[r2SCAN] ScMnGa (Imma): magnetic moment per atom = 0.00 μB/atom
[HSE06 with spin-orbit coupling] ordered ThSe1.5S0.5 (P2_1/m): calculated bandgap = 0.96 eV
[PBE+D3(BJ)] CdSiS3 (P3m1), 2D form, 2 layers thick: energy of cleavage = 0.41 J m⁻²
[r2SCAN] tetragonal BaCu2S2: unit cell dimension a = 3.888 angstrom, c = 12.63 angstrom, theoretical density = 5.714 g cm⁻³, mean nearest-neighbour (NN) spacing = 2.565 angstrom; vs measured: a = 3.91 Å